Computed values

r2SCAN predicts that Zr3Ni (Cmcm) has an average volume per atom of 20 Å³/atom.

MS1 gives rhombohedral In₃Se₂ (R3̄m, no. 166) an average volume per atom of 27 Å³/atom.

r2SCAN+U+rVV10 predicts that rhombohedral TlYCo₂Cl₈ (R3̄, no. 148) has an average volume per atom of 26 Å³/atom.

MACE-MPA-0 (machine-learned potential) gives MnNi3Zn2 (P-3m1) an average volume per atom of 12 Å³/atom.

r2SCAN+U gives monoclinic MnPO₄ (C2/c, no. 15) an average volume per atom of 14 Å³/atom.

PBEsol gives tetragonal BaHfN₂ (P4/nmm, no. 129) an average volume per atom of 18 Å³/atom.

r2SCAN predicts that a random alloy of SrZr₀.₁₂₅Hf₀.₈₇₅O₃ (I4/mcm, no. 140) (remark: The cell didn't keep the structure that is given, since the atoms of one kind of site moved 0.35 Å together, so its values are those of a distorted form) has an average volume per atom of 14 Å³/atom.

r2SCAN gives cubic MnPd₃ (Fm3̄m, no. 225) an average volume per atom of 15 Å³/atom. In experiments on MnPd3 (I4/mmm), the volume is 14.83 Å³/atom (diffraction).

PET-OMat-S (machine-learned potential) gives tetragonal Pt₈Sn (I4/mmm, no. 139) (-0.8% biaxial strain in the (110) plane) an average volume per atom of 16 Å³/atom.

r2SCAN predicts that tetragonal AgInSn₂Se₂S₄ (I4₁/amd, no. 141) has an average volume per atom of 24 Å³/atom.

HSE06 gives orthorhombic ScAgGa (Amm2, no. 38) an average volume per atom of 19 Å³/atom.

MACE-MPA-0 (machine-learned potential) gives tetragonal Ni₂B (I4/mmm, no. 139) an average volume per atom of 9 Å³/atom. In the lab, Ni2B (I4/mcm) shows a volume of 8.82 Å³/atom (diffraction).

HSE06 predicts that rhombohedral MgZnIn₂ (R3̄m, no. 166) has an average volume per atom of 22 Å³/atom.

SG4 gives hexagonal Nb₃CoAl₃Ge₂ (P6̄2m, no. 189) an average volume per atom of 15 Å³/atom.

HISS predicts that hexagonal NbAuAl (P6₃/mmc, no. 194) has an average volume per atom of 17 Å³/atom.

vdW-DF3-opt2 gives hexagonal Ge₂Sb₂Te₅ an average volume per atom of 30 Å³/atom.

PBEsol gives ZrSi2-type HfSi₂ an average volume per atom of 16 Å³/atom. Experimentally, it has a volume of 16.23 Å³/atom (diffraction).

SevenNet-l3i5 (machine-learned potential) gives CsLiSO4 (F-43m) an average volume per atom of 18 Å³/atom. Experiment gives CsLiSO4 (Pnma) a volume of 16.25 Å³/atom (diffraction).

PET-MAD-S 1.6 (machine-learned potential) gives rhombohedral Ta₃WO₆ (R3, no. 146) an average volume per atom of 11 Å³/atom.

r2SCAN+rVV10 gives rhombohedral Ga₂TeSe (R3m, no. 160) an average volume per atom of 27 Å³/atom.

r2SCAN gives hexagonal YZnGe (P6₃/mmc, no. 194) an average volume per atom of 20 Å³/atom.

r2SCAN predicts that rhombohedral La₂Pd₃Si (R3̄m, no. 166) has an average volume per atom of 20 Å³/atom.

r2SCAN+rVV10 predicts that Rb2HgNp2Se6 (C2/m) has an average volume per atom of 34 Å³/atom.

r2SCAN predicts that trigonal LiBa₃Tc₂O₉ (P3̄m1, no. 164) has an average volume per atom of 13 Å³/atom.